In3Al4As7 (R3m) by DFT-r2SCAN => frequency of the lowest Γ-point optical mode (negative values denote imaginary frequencies) 31.37 cm^-1
Ir5In2Sn5 (I4mm) by DFT-r2SCAN => ρλ product along the least favorable axis 24.5 ×10⁻¹⁶ Ω m²
Dy2VO5 (P21/c) by r²SCAN+U (remark: 4f levels left out; 4f moments left out) => ∂E_g/∂p 12.6 meV/GPa, calculated bandgap volume deformation potential α_V -1.35 eV, calculated dE_g^dir/d ln V -1.44 eV, relative change in magnetic moment per unit volumetric strain, (dM/M)/(dV/V) -0.04, bulk modulus (K) 107 GPa
Mg9Sc2Y (R-3m) by DFT-r2SCAN => magnetic moment on the scandium atom 0.36 μB
(001)-oriented B2Ba2MgS6 surface (C2/m), terminated by Ba over 2 S, from the bulk band edges by DFT-HSE06 => surface ionisation energy 5.13 eV
NaLuS2 (R-3m), interstitial Na, in the growth that favours it most by r²SCAN with HSE06 band edges => defect formation energy at mid-gap 0.30 eV
MgZr3C (Pm-3m) by DFT-r2SCAN => net spin moment 0.00 Bohr magnetons per atom
AsPSiZn (I212121), Si-on-Zn antisite by r²SCAN with HSE06 band edges => emission FWHM at 300 K for hole capture in charge state +1 0.31 eV
AsSe2Te (P1) by r²SCAN+rVV10 and r²SCAN (remark: signs depend on the cell's orientation) => piezoelectric coefficient e11 -0.18 C m⁻², piezoelectric coefficient e12 -0.04 C m⁻², piezoelectric coefficient e13 -0.05 C m⁻², piezoelectric coefficient e14 -0.07 C m⁻², piezoelectric coefficient e15 -0.07 C m⁻², piezoelectric coefficient e16 0.02 C m⁻²
Ti4TaC4 (I4/m), neutral C interstitial, 36-atom cell by r²SCAN+SOC => near-Fermi-level density of states (DOS, window half-width ≈ 0.4 eV) 0.287 states/eV per atom
Br2ORb4 (P-62m) by r²SCAN+rVV10 => cell volume per atom 33.9 Å³/atom [observed: Br2ORb4 (I4/mmm): volume 36.52 Å³/atom (diffraction)]
I6K2Tc (P21/c) by r²SCAN+rVV10 => bulk modulus K 14 GPa